First electron affinity
- In: 37 kJ/mol
- At: 233 kJ/mol
- U: 30 kJ/mol
- Mn: no stable anion
- Ca: 2.4 kJ/mol
- Al: 42 kJ/mol
- Dy: 1.5 kJ/mol
- Ta: 32 kJ/mol
- Th: 59 kJ/mol
- Ag: 126 kJ/mol